Calculated properties

Q: What does DFT-PBEsol give for NbTiSi4 [C2/m] (+3% biaxial strain in the (001) plane)?
A: The volume is 15 Å³/atom.

Q: What does r²SCAN+U give for CdCu2Tl3F9 [C2]?
A: The volume is 15 Å³/atom.

Task: estimate the r²SCAN+rVV10 result for MgCa2BaCl8 [P2/m].
Answer: volume 28 Å³/atom

Task: estimate the SevenNet-0 (machine-learned potential) result for V4Mo3Fe [P4/mmm].
Answer: volume 14 Å³/atom

Task: estimate the rVV10 result for SnGaAlI6 [R3] (+1% uniaxial strain along [1-100]).
Answer: volume 41 Å³/atom

Experimentally, C12H12Br4CuN2 (P-1) at ambient pressure has a volume of 12.62 Å³/atom (120 K, diffraction).
Q: What does rVV10 give for C12H12Br4CuN2 [P-1] (at 2 GPa)?
A: The volume is 11 Å³/atom.

Q: What does DFT-r2SCAN give for Ca11C2N10 [P42/mnm]?
A: The volume is 16 Å³/atom.

Task: estimate the DFT-PBEsol result for CsRbH2S2 [Pm].
Answer: volume 28 Å³/atom

Task: estimate the DFT-r2SCAN result for TiGa2O2 [P2/c].
Answer: volume 14 Å³/atom

In the lab, CsAlH5As3O12 (Cc) shows a volume of 11.69 Å³/atom (293 K, diffraction).
Task: estimate the DFT-r2SCAN result for CsAlH5As3O12 [Cc].
Answer: volume 12 Å³/atom

Task: estimate the PET-OMAD-S (machine-learned potential) result for SnGaPt4Y4 [P4/mnc].
Answer: volume 21 Å³/atom

Q: What does DFT-PBEsol give for HfZr5As8 [I-4]?
A: The volume is 19 Å³/atom.

In the lab, Rb3AuO (Pm-3m) shows a volume of 33.29 Å³/atom (diffraction).
Q: What does r²SCAN+rVV10 give for antiperovskite Rb3AuO [Pm-3m]?
A: The volume is 32 Å³/atom.

Task: estimate the DFT-r2SCAN result for Ni3Pt4Ru [I4/mmm].
Answer: volume 14 Å³/atom

Q: What does DFT-r2SCAN give for Bi2O5S [P1]?
A: The volume is 15 Å³/atom.

Q: What does DFT-r2SCAN give for Ni6YP4 [P-6m2]?
A: The volume is 12 Å³/atom.

Q: What does DFT-r2SCAN give for NbTa3CN3 [Pm]?
A: The volume is 11 Å³/atom.

Q: What does DFT-HSE06 give for AuPd3 [I4/mmm] (-0.75% biaxial strain in the (100) plane)?
A: The volume is 16 Å³/atom.

In experiments on In2Te5 (C2/c), the volume is 35.19 Å³/atom (diffraction).
Q: What does DFT-r2SCAN give for In2Te5 [I4/m]?
A: The volume is 36 Å³/atom.

When ZnP2 (P41212) at ambient pressure is measured, the volume is 19.99 Å³/atom (diffraction).
Task: estimate the PET-MAD-S 1.6 (machine-learned potential) result for ZnP2 [Pna21] (at 10 GPa).
Answer: volume 18 Å³/atom

Q: What does SG4 give for GaCuAuLa [R3m]?
A: The volume is 20 Å³/atom.

Task: estimate the r²SCAN+U result for Ni2CuO4 [Fd-3m].
Answer: volume 10 Å³/atom

Task: estimate the r²SCAN+rVV10 result for UBi3K3S8 [R-3m].
Answer: volume 28 Å³/atom

Task: estimate the DFT-r2SCAN result for Y4MgAgZn2 [R-3m].
Answer: volume 24 Å³/atom

Q: What does DFT-PBEsol give for AuRb4I3 [Cmmm]?
A: The volume is 47 Å³/atom.

Q: What does DFT-r2SCAN give for SnAu2 [I4/mmm]?
A: The volume is 20 Å³/atom.

Q: What does r²SCAN+rVV10 give for MnFeSnSe3 [Cmcm]?
A: The volume is 22 Å³/atom.

Experiment gives BeLiAs (P4/nmm) a volume of 14.57 Å³/atom (diffraction).
Q: What does DFT-PBEsol give for BeLiAs [P63mc]?
A: The volume is 13 Å³/atom.

Task: estimate the r²SCAN+rVV10 result for PaLiSe3 [C2/c].
Answer: volume 27 Å³/atom

Q: What does DFT-r2SCAN give for Be8Rb6O11 [P-1]?
A: The volume is 15 Å³/atom.

Q: What does DFT-r2SCAN give for ordered Mg0.75Zn0.25O [R-3m]?
A: The volume is 9 Å³/atom.

Q: What does DFT-r2SCAN give for NiBiTe [Pmn21]?
A: The volume is 23 Å³/atom.